composition	unit cell volume (measured) [Å³]
EuH9C5N2O8 (C2, 50 atoms per cell, 293 K, diffraction)	513.4
HgBi2S4 (C2/m, 28 atoms per cell, diffraction)	708.9
LiAgH6C6N4 (P21/c, 72 atoms per cell, 200 K, diffraction)	1011
MoSi2 (CrSi2 type, hexagonal, P6222, Z = 3, 300 K)	119.8
Sr2PdO3 (Immm, 12 atoms per cell, single crystal, 296 K, single-crystal X-ray diffraction)	180.7
ZnS (2H wurtzite, P63mc, 4 atoms per cell, pure end member of linear composition fit)	79.19
ScPO4 (I41/amd, Z = 4, diffraction)	250.3
RhTiSb (MgAgAs type, F-43m, 12 atoms per cell)	225.6